Computed values

Compound, Space group, System, Theory, Remark, Result, experiment
MoS₂Se₂V, P3m1, at 4 gigapascals, r2SCAN+D3(BJ), -, a-axis lattice constant 3.200 Å; c 11.95 Å; density 5.782 g/cm3; mean nearest-neighbor separation 2.402 Å; shortest bond length from Se to its first coordination sphere 2.465 Å; longest Se bond length in the first coordination shell 2.506 Å, -
Al₂GaN₂P, P1, "substitutional Sc on the Al site (Sc_Al) (site 3 of 4), 1 of 8 replaced", r²SCAN, -, "a-axis lattice constant 3.407 Å; unit-cell parameter b 5.490 Å; c 9.103 Å; ⟨d_NN⟩ (dopant site, 3-fold coordination) 2.163 Å; volumetric strain based on volume per atom 2.174 %", -
NaTe, Pbam, -, PBEsol, -, a-axis lattice constant 4.803 Å; unit-cell parameter b 10.43 Å; c 4.415 Å; density 4.521 g/cm3; mean nearest-neighbor separation 3.073 Å; mean separation ⟨d⟩ between sodium and its 11 closest neighbors 3.367 Å, -
BiP₂S₇Tl₂, C2/c, -, PBE+D3, D3 may have made this false, a-axis lattice constant 22.992 Å; unit-cell parameter b 6.679 Å; c 18.607 Å; β 121.28 °, -
Cu2HgSiSeTe3, Cm, -, r²SCAN, -, a-axis lattice constant 8.556 Å; unit-cell parameter b 8.584 Å; c 7.162 Å; density 6.380 g/cm3; mean nearest-neighbor separation 2.493 Å; angle β between the conventional lattice vectors a and c 126.0 °, -
Ge₂MnNa₂Se₆, I4/mcm, -, AM05, -, a-axis lattice constant 7.874 Å; c 18.868 Å, "a = 7.772, c = 19.077 Å (153 K, diffraction)"
Mn₃Si₂Te₆ (manganese silicon telluride), P-31c, at 4.5 gigapascals, PBEsol, not the ground state, a-axis lattice constant 6.931 Å; c 11.52 Å; density 6.838 g/cm3; mean nearest-neighbor separation 2.519 Å; shortest bond length from Mn to its first coordination sphere 2.662 Å; longest Mn bond length in the first coordination shell 2.746 Å, "Mn3Si2Te6 (P-31c) at ambient pressure: a = 7.032, c = 14.249 Å (300 K, powder XRD)"
HfZrTi2Pd2, I4/mmm, I4/mmm order with 100% unlike pairs, r²SCAN, -, a-axis lattice constant 4.504 Å; c 21.07 Å; density 8.986 g/cm3; mean nearest-neighbor separation 2.814 Å, -
CsCuZrS3, Cmcm, -, r2SCANh, -, a-axis lattice constant 3.786 Å; unit-cell parameter b 15.492 Å; c 9.850 Å, "a = 3.781 Å (single crystal, 293 K, single-crystal X-ray diffraction, on the paper's own axes)"
ordered Sn₀.₅Ge₂.₅C, R3m, "biaxial ε_∥ = +1.5%, (0001) plane", r²SCAN, -, a-axis lattice constant 3.789 Å; c 37.13 Å; density 5.460 g/cm3; mean nearest-neighbor separation 2.144 Å; shortest bond length from C to its first coordination sphere 1.519 Å; longest C bond length in the first coordination shell 1.519 Å, -
MgSn₂Y, I4/mmm, -, r²SCAN, -, a-axis lattice constant 4.560 Å; c 9.442 Å; density 5.930 g/cm3; mean nearest-neighbor separation 3.225 Å, -
BaSiF₆ (barium fluorosilicate), Fm-3m, -, r²SCAN, -, a-axis lattice constant 8.566 Å; density 2.953 g/cm3; mean nearest-neighbor separation 1.806 Å; average F nearest-neighbor distance 1.694 Å, "BaSiF6 (rhombohedral, R-3m): density = 4.29 g/cm³"